Calculated properties

Q: What does harmonic phonons (r2SCAN+U, with PBEsol+U's Born charges) give for LiVPO4 (Pnma)?
A: The ratio of upper to lower edge of the lowest phonon band gap (r2SCAN+U, 1 if no gap) is 1.07, the E_ZPE (r²SCAN+U) is 87.4 meV per atom, the vibrational entropy at 298 K (r2SCAN+U) is 105.7 J/(mol K) and the r2SCAN+U harmonic constant-volume heat capacity at 298 K is 116.9 J/(mol K).

Q: What does DFT-PBEsol give for hcp zinc (Zn) (P63/mmc, no. 194) (at 8 GPa)?
A: The lowest zone-center optical phonon frequency (negative if imaginary) is 83.41 1/cm, the isotropically averaged linear thermal expansion coefficient (TEC) at room temperature is 21.53 ppm/K, the heat-capacity-weighted average of the mode Grüneisen parameters at room temperature is 2.381, the heat capacity at constant pressure (300 K) is 25.04 J/(mol K) and the absolute entropy at 298.15 K is 37.14 J/(mol K).
When Zn (P63/mmc) at ambient pressure is measured, the Grüneisen parameter is 1.94 (298 K, from compiled expansion) and the heat capacity is 25.4 J/(mol K) (at STP). When Zn (distorted hcp, P63/mmc) at ambient pressure is measured, the standard entropy is 41.6 J/(mol K) (298 K). When Zn (hcp, P63/mmc) at ambient pressure is measured, the linear thermal expansion coefficient is 29 10⁻⁶/K (273 to 373 K).

Task: estimate the PET-OMat, harmonic (on a structure that the potential relaxed and DFT didn't) result for PbNi3O6 (Cmcm, no. 63).
Answer: upper-to-lower edge frequency ratio of the lowest phonon band gap (machine-learning potential, 1 if no gap) 1.01, zero-point energy from a machine-learned potential 57.2 meV per atom, S_vib (298 K, MLIP) 214 J/(mol K) and harmonic vibrational heat capacity at T = 298 K using a machine-learning force field (MLFF) 204 J/(mol K)

Task: estimate the r2SCAN+rVV10, quasi-harmonic to first order, at constant pressure, with the electrons' part, if any result for KBBF (KBe2(BO3)F2) (R32, no. 155).
Answer: CP (r²SCAN, T = 300 K) 143.1 J/(mol K)

Task: estimate the PBEsol, quasi-harmonic to first order, at constant pressure, with the electrons' part, if any result for Tm2ZnGa3 (P3m1, no. 156).
Answer: constant-pressure heat capacity at room temperature calculated with PBEsol 149.4 J/(mol K)

Task: estimate the PBEsol, quasi-harmonic to first order, at constant pressure, with the electrons' part, if any result for Rh4Pt2Al7 (R-3m).
Answer: constant-pressure heat capacity at room temperature calculated with PBEsol 298 J/(mol K)

Task: estimate the harmonic phonons (r2SCAN+U, with PBE+U's Born charges) result for MnAs2O6 (P-31m, no. 162).
Answer: vibrational entropy at 298 K (r2SCAN+U) 135.9 J/(mol K), lowest vibrational frequency among modes that double the unit cell (r2SCAN with Hubbard U, negative for an unstable mode) 79 1/cm, ratio of upper to lower edge of the lowest phonon band gap (r2SCAN+U, 1 if no gap) 1, max. phonon frequency at q = 0 (r2SCAN+U, without NAC) 741 1/cm, frequency of the most unstable phonon mode from r²SCAN+U (negative, or 0 if all modes are stable) 0 1/cm and r2SCAN+U frequency of the lowest zone-center optical mode (imaginary reported as negative) 171 1/cm

Q: What does DFT-PBEsol give for D022 vanadium trialuminide (VAl3)?
A: The lowest zone-center optical phonon frequency (negative if imaginary) is 220.7 1/cm, the isotropically averaged linear thermal expansion coefficient (TEC) at room temperature is 10.05 ppm/K, the linear thermal expansivity normal to the c-axis at room temperature is 9.694 ppm/K, the linear thermal expansion coefficient parallel to the c axis at room temperature is 10.77 ppm/K, the heat-capacity-weighted average of the mode Grüneisen parameters at room temperature is 1.544 and the heat capacity at constant pressure (300 K) is 87.68 J/(mol K).

Task: estimate the PBEsol, quasi-harmonic to first order, at constant pressure, with the electrons' part, if any result for PmDyHg2 (Fm-3m, no. 225).
Answer: constant-pressure heat capacity at room temperature calculated with PBEsol 104.4 J/(mol K)

Task: estimate the r2SCAN, harmonic result for CoNiBe2 (Fm-3m, no. 225).
Answer: high-to-low edge ratio of the lowest-lying vibrational band gap at the r2SCAN level (1 if no gap opens) 1.69, r2SCAN zero-point vibrational energy 68.9 meV per atom and r2SCAN vibrational entropy at 298 K 66.0 J/(mol K)

Task: estimate the r2SCAN, harmonic, at constant volume result for antiperovskite La3SnC.
Answer: harmonic phonon specific heat Cph at 298 K using the r2SCAN functional 119.5 J/(mol K)

Task: estimate the PET-MAD, harmonic (on a structure that the potential relaxed and DFT didn't) result for NaZr2Zn6 (P6/mmm, no. 191).
Answer: upper-to-lower edge frequency ratio of the lowest phonon band gap (machine-learning potential, 1 if no gap) 1, zero-point energy from a machine-learned potential 26.7 meV per atom, S_vib (298 K, MLIP) 330.3 J/(mol K) and harmonic vibrational heat capacity at T = 298 K using a machine-learning force field (MLFF) 215.1 J/(mol K)

Q: What does DFT (LDA) give for potassium (K) (Im-3m, no. 229) (remark: doubtful)?
A: The isotropically averaged linear thermal expansion coefficient (TEC) at room temperature is 55.23 ppm/K, the heat-capacity-weighted average of the mode Grüneisen parameters at room temperature is 1.207, the heat capacity at constant pressure (300 K) is 26.80 J/(mol K) and the absolute entropy at 298.15 K is 59.97 J/(mol K).
In experiments on K (Im-3m), the linear thermal expansion coefficient is 83 10⁻⁶/K (bcc, 293 K), the Grüneisen parameter is 1.34 (293 K, from expansion), the heat capacity is 29.5 J/(mol K) (bcc, 298 K) and the standard entropy is 64.18 J/(mol K) (298.15 K).

Q: What does DFT (LDA) give for indium phosphide (InP)?
A: The isotropically averaged linear thermal expansion coefficient (TEC) at room temperature is 4.081 ppm/K, the heat-capacity-weighted average of the mode Grüneisen parameters at room temperature is 0.577, the heat capacity at constant pressure (300 K) is 45.12 J/(mol K) and the absolute entropy at 298.15 K is 63.72 J/(mol K).
In the lab, it shows a linear thermal expansion coefficient of 4.6 10⁻⁶/K (300 K), a Grüneisen parameter of 0.6 (high-temperature value, thermal expansion), a heat capacity of 45.44 J/(mol K) (cubic) and a standard entropy of 59.8 J/(mol K) (298 K).

Task: estimate the a learned potential, quasi-harmonic to first order, at constant pressure, on a structure that the potential relaxed and DFT didn't result for Ni3Ga4Si3 (Im-3m).
Answer: MLIP-predicted specific heat at constant pressure at room temperature 239 J/(mol K)

Q: What does DFT-PBEsol give for Al3BAs4 (P-43m, no. 215)?
A: The isotropically averaged linear thermal expansion coefficient (TEC) at room temperature is 4.546 ppm/K, the heat-capacity-weighted average of the mode Grüneisen parameters at room temperature is 0.653, the heat capacity at constant pressure (300 K) is 171.04 J/(mol K) and the absolute entropy at 298.15 K is 201.28 J/(mol K).

Task: estimate the PBEsol, harmonic result for silver bismuth telluride (AgBiTe2) (Fd-3m, no. 227).
Answer: ω_upper/ω_lower for the first phonon band gap (PBEsol, 1 if none) 1, PBEsol zero-point energy 14.3 meV per atom and vibrational contribution to the entropy at T = 298 K from DFT-PBEsol 207.6 J/(mol K)

Q: What does a learned potential, harmonic, at constant volume, on a structure that the potential relaxed and DFT didn't give for KNa3Al4Si4O16 (I-4)?
A: The harmonic vibrational heat capacity at T = 298 K using a machine-learning force field (MLFF) is 462 J/(mol K).

Q: What does DFT-PBEsol give for hcp Mg (P63/mmc)?
A: The lowest zone-center optical phonon frequency (negative if imaginary) is 131.6 1/cm, the isotropically averaged linear thermal expansion coefficient (TEC) at room temperature is 22.66 ppm/K, the linear thermal expansivity normal to the c-axis at room temperature is 23.43 ppm/K, the linear thermal expansion coefficient parallel to the c axis at room temperature is 21.11 ppm/K, the heat-capacity-weighted average of the mode Grüneisen parameters at room temperature is 1.477 and the heat capacity at constant pressure (300 K) is 24.47 J/(mol K).
In experiments on Mg (P63/mmc), the linear thermal expansion coefficient is 26 10⁻⁶/K (hcp, 273 to 373 K), the linear thermal expansion coefficient is 26.1 10⁻⁶/K (hcp, single crystal, in the basal plane, 293 to 373 K, direct dilatometry), the linear thermal expansion coefficient is 26.4 10⁻⁶/K (hcp, single crystal, along c, 293 to 373 K), the Grüneisen parameter is 1.46 (at normal volume (V/V0 = 1)) and the heat capacity is 25.3 J/(mol K) (273 to 373 K).

Q: What does PET-OMAD-S (machine-learned potential) give for rock-salt potassium fluoride (KF) (at 10 GPa)?
A: The isotropically averaged linear thermal expansion coefficient (TEC) at room temperature is 15.50 ppm/K, the heat-capacity-weighted average of the mode Grüneisen parameters at room temperature is 1.488, the heat capacity at constant pressure (300 K) is 46.18 J/(mol K) and the absolute entropy at 298.15 K is 55.40 J/(mol K).
As measured, KF (Fm-3m) at ambient pressure has a Grüneisen parameter of 1.48 (expansion), a heat capacity of 49.04 J/(mol K) (298 K) and a standard entropy of 66.55 J/(mol K) (298 K). As measured, KF (cubic, Fm-3m) at ambient pressure has a linear thermal expansion coefficient of 31.4 10⁻⁶/K.

Task: estimate the DFT-PBEsol result for rock-salt sodium fluoride (NaF).
Answer: isotropically averaged linear thermal expansion coefficient (TEC) at room temperature 32.22 ppm/K, heat-capacity-weighted average of the mode Grüneisen parameters at room temperature 1.574, heat capacity at constant pressure (300 K) 47.32 J/(mol K) and absolute entropy at 298.15 K 51.74 J/(mol K)
Experimentally, it has a linear thermal expansion coefficient of 36 10⁻⁶/K (293 K), a Grüneisen parameter of 1.57 (298.15 K, thermodynamic), a heat capacity of 46.8 J/(mol K) (298 K) and a standard entropy of 12.3 cal/(mol K) (298 K).

Task: estimate the DFT-PBEsol result for B2 LiMg.
Answer: isotropically averaged linear thermal expansion coefficient (TEC) at room temperature 29.75 ppm/K, heat-capacity-weighted average of the mode Grüneisen parameters at room temperature 1.243, heat capacity at constant pressure (300 K) 47.02 J/(mol K) and absolute entropy at 298.15 K 54.94 J/(mol K)

Task: estimate the PET-OMAD-S (machine-learned potential) result for B20 osmium monosilicide (OsSi).
Answer: lowest zone-center optical phonon frequency (negative if imaginary) 105.8 1/cm, isotropically averaged linear thermal expansion coefficient (TEC) at room temperature 4.432 ppm/K, heat-capacity-weighted average of the mode Grüneisen parameters at room temperature 0.983, heat capacity at constant pressure (300 K) 43.70 J/(mol K) and absolute entropy at 298.15 K 52.42 J/(mol K)

Task: estimate the PBEsol, harmonic result for SrRh2Ge2 (I4/mmm, no. 139) (element: Ge).
Answer: ω_upper/ω_lower for the first phonon band gap (PBEsol, 1 if none) 1.25, PBEsol zero-point energy 30.9 meV per atom, vibrational contribution to the entropy at T = 298 K from DFT-PBEsol 166.5 J/(mol K), Ge-projected mean phonon frequency from PBEsol 188 1/cm, mean force constant of Ge (PBEsol) 169 N/m and DFT-PBEsol per-axis ⟨u²⟩^(1/2) of Ge at T = 0 K 0.0387 Å

Q: What does PET-OMAD-S (machine-learned potential) give for CuIr (P4/mmm)?
A: The isotropically averaged linear thermal expansion coefficient (TEC) at room temperature is 12.67 ppm/K, the heat-capacity-weighted average of the mode Grüneisen parameters at room temperature is 2.835, the heat capacity at constant pressure (300 K) is 49.12 J/(mol K) and the absolute entropy at 298.15 K is 73.22 J/(mol K).

Q: What does r2SCAN, harmonic give for LiBaAs (P-6m2, no. 187)?
A: The r2SCAN vibrational entropy at 298 K is 108.3 J/(mol K), the r2SCAN minimum phonon frequency ω_min over cell-doubling modes (< 0 if imaginary) is 61 1/cm, the r2SCAN maximum zone-center phonon frequency without the nonanalytic correction is 351 1/cm, the r²SCAN mean phonon frequency is 176 1/cm, the r2SCAN zero-point vibrational energy is 32.7 meV per atom and the r2SCAN imaginary soft-mode frequency (most negative value, 0 if none) is 0 1/cm.

Task: estimate the r2SCAN+rVV10, harmonic result for BaPtSb (P-6m2, no. 187) (element: Sb).
Answer: high-to-low edge ratio of the lowest-lying vibrational band gap at the r2SCAN level (1 if no gap opens) 1.36, r2SCAN zero-point vibrational energy 17.4 meV per atom, r2SCAN vibrational entropy at 298 K 144.3 J/(mol K), Sb phonon band center from r2SCAN 121 1/cm, r²SCAN average force constant of antimony 128 N/m and 1D u_rms(Sb) at 0 K (r2SCAN) 0.0399 Å

Task: estimate the DFT-PBEsol result for ordered AlSb0.75As0.25 (P-43m, no. 215).
Answer: isotropically averaged linear thermal expansion coefficient (TEC) at room temperature 3.957 ppm/K, heat-capacity-weighted average of the mode Grüneisen parameters at room temperature 0.502, heat capacity at constant pressure (300 K) 45.38 J/(mol K), absolute entropy at 298.15 K 64.00 J/(mol K) and birefringence (ne − no) 0.000

Q: What does a learned potential, harmonic, at constant volume, on a structure that the potential relaxed and DFT didn't give for BaBiTeS2 (C2, no. 5)?
A: The harmonic vibrational heat capacity at T = 298 K using a machine-learning force field (MLFF) is 119.0 J/(mol K).

Q: What does DFT-PBEsol give for D022 titanium trialuminide (TiAl3) (I4/mmm, no. 139)?
A: The lowest zone-center optical phonon frequency (negative if imaginary) is 202.6 1/cm, the isotropically averaged linear thermal expansion coefficient (TEC) at room temperature is 10.55 ppm/K, the linear thermal expansivity normal to the c-axis at room temperature is 10.59 ppm/K, the linear thermal expansion coefficient parallel to the c axis at room temperature is 10.46 ppm/K, the heat-capacity-weighted average of the mode Grüneisen parameters at room temperature is 1.493 and the heat capacity at constant pressure (300 K) is 89.92 J/(mol K).
When it is measured, the linear thermal expansion coefficient is 14 10⁻⁶/K, the linear thermal expansion coefficient is 10.65 10⁻⁶/K (293 to 1143 K) and the heat capacity is 98.38 J/(mol K) (298 K).

Q: What does harmonic phonons (r2SCAN, with PBEsol+U's Born charges) give for Ca26CrS27 (I4/mmm, no. 139)?
A: The r2SCAN zero-point vibrational energy is 37.2 meV per atom, the r2SCAN vibrational entropy at 298 K is 1523 J/(mol K) and the harmonic phonon specific heat Cph at 298 K using the r2SCAN functional is 1242 J/(mol K).

Q: What does DFT-PBE give for tantalum (Ta) (Im-3m, no. 229)?
A: The isotropically averaged linear thermal expansion coefficient (TEC) at room temperature is 6.914 ppm/K, the heat-capacity-weighted average of the mode Grüneisen parameters at room temperature is 1.777, the heat capacity at constant pressure (300 K) is 25.51 J/(mol K) and the absolute entropy at 298.15 K is 41.91 J/(mol K).
In the lab, Ta (Im-3m) shows a linear thermal expansion coefficient of 6.6 10⁻⁶/K (bcc, 298 K), a Grüneisen parameter of 1.69, a heat capacity of 25 J/(mol K) (273 to 373 K) and a standard entropy of 41.51 J/(mol K) (bcc, 298 K).